Computed values

Task: estimate the PET-OMat-S (machine-learned potential) result for Ti2Ta2Ir5Ni (space group P4mm).
Answer: lowest optical phonon at the zone centre (negative if imaginary) 44.36 cm⁻¹

Q: What does r2SCAN meta-GGA give for NaTaAs2 (space group R-3m)?
A: The energy of formation is -0.53 eV per atom.

Task: estimate the DFT (PBEsol) result for Hf2ZrTiN4 (space group I4/mmm).
Answer: energy of formation -1.88 eV per atom

Q: What does r2SCAN meta-GGA give for alpha-germanium telluride?
A: The calculated band gap is 0.58 eV.
Experiment gives GeTe (R3m) an optical gap of 0.5 eV.

Task: estimate the PBEsol result for SiO2: α-quartz with 1 N added and 2 O removed, in charge state +1, structure a248b9.
Answer: energy from the start 0.68 eV

Q: What does HSE06 hybrid DFT give for rhombohedral AlBP2 (space group R3m) (+2% uniaxial strain along [11-20])?
A: The calculated smallest direct gap is 2.142 eV.

Q: What does PET-OMat-S (machine-learned potential) give for TiRuCN (space group P3m1)?
A: The lowest optical phonon at the zone centre (negative if imaginary) is -77.83 cm⁻¹.

Task: estimate the HSE06 hybrid DFT result for rhombohedral BiLiS2 (space group R-3m).
Answer: volume 21.3 Å³ per atom

Task: estimate the PBEsol+DMFT at 600 K, paramagnetic result for monoclinic iron(II) iodide (space group C2/m) (double counting: following, kelvin: 600).
Answer: gap of the paramagnet by DMFT 2.8 eV, paramagnet's largest lasting local moment along one axis by DMFT 3.9 μB and largest instantaneous local moment along one axis by DMFT 3.89 μB

Q: What does r²SCAN+rVV10 give for Ge2TeI2 (space group P-3m1)?
A: The hole mass in the heaviest direction is 0.97 mₑ, the holes' distance to the next band at their edge is 1.36 eV, the electrons' least distance to the next band, among the states near their edge is 0.00 eV, the holes' least distance to the next band, among the states near their edge is 1.05 eV and the mean electron mass within the layers is 0.52 mₑ.

Q: What does r2SCAN meta-GGA give for tetragonal Os2NaP2 (space group I4/mmm)?
A: The density is 9.89 g/cm³, the cohesive energy is 5.23 eV/atom and the states at Fermi level is 0.50 per eV per atom.

Task: estimate the r2SCAN meta-GGA result for cubic ordered Mg0.75Cd0.25S (space group P-43m).
Answer: density 2.79 g/cm³, energy above competing phases 24 meV/atom and cohesive energy 3.69 eV/atom

Task: estimate the r2SCAN meta-GGA result for hexagonal Hf4BiTe3 (space group P-6m2).
Answer: volume 23.8 Å³ per atom

Q: What does r²SCAN, from the optical spectrum give for cubic GaRuReTi (space group F-43m)?
A: The plasma energy of the free electrons is 4.91 eV.

Q: What does DFT (PBEsol) give for trigonal WAlCAs (space group P3m1)?
A: The volume is 15.8 Å³ per atom.

Task: estimate the HSE06+D3 result for gamma-silver sulfide iodide.
Answer: volume 22.3 Å³ per atom
In the lab, it shows a volume of 23.27 Å³/atom (diffraction).

Task: estimate the DFT-LDA result for the neutral V_Ge defect in tetragonal ordered Sn0.125Ge0.125Si0.75 (space group P-42m) (32-atom cell, from the pure elements) (remark: doubtful: it includes the strain energy of another functional's geometry).
Answer: defect formation energy 3.12 eV

Q: What does PBE+D4 give for hcp cadmium (at 1 GPa)?
A: The calculated band gap is 0.00 eV.
Experimentally, Cd (P63/mmc) at ambient pressure has a band gap of 0 eV (a metal, no gap).

Task: estimate the rev-vdW-DF2 result for a freestanding sheet of rhombohedral HfSnO3 (space group R-3) (1 layer).
Answer: cleavage energy 0.19 J/m²

Q: What does r²SCAN+U give for monoclinic FeCuNa2O4 (space group P2_1/m)?
A: The density is 4.61 g/cm³ and the energy above competing phases is 24 meV/atom.

Task: estimate the optB88-vdW result for hexagonal AlHf3B8 (space group P6/mmm) (remark: doubtful: it includes the strain energy of another functional's geometry).
Answer: energy of formation -0.73 eV per atom

Task: estimate the r2SCAN meta-GGA result for cubic TlMgLi2 (space group Fm-3m).
Answer: energy of formation -0.22 eV per atom

Q: What does r²SCAN+rVV10 give for rhombohedral SnNiS2Br2 (space group R-3m)?
A: The holes' distance to the next band at their edge is 0.00 eV, the electrons' least distance to the next band, among the states near their edge is 0.61 eV and the holes' least distance to the next band, among the states near their edge is 0.00 eV.

Task: estimate the DFT (PBEsol) result for the neutral Ge_Si defect (site 1 of 2) in orthorhombic Si2CGe (space group Pmc2_1) (32-atom cell, from the pure elements) (remark: doubtful: it includes the strain energy of another functional's geometry).
Answer: defect formation energy 0.68 eV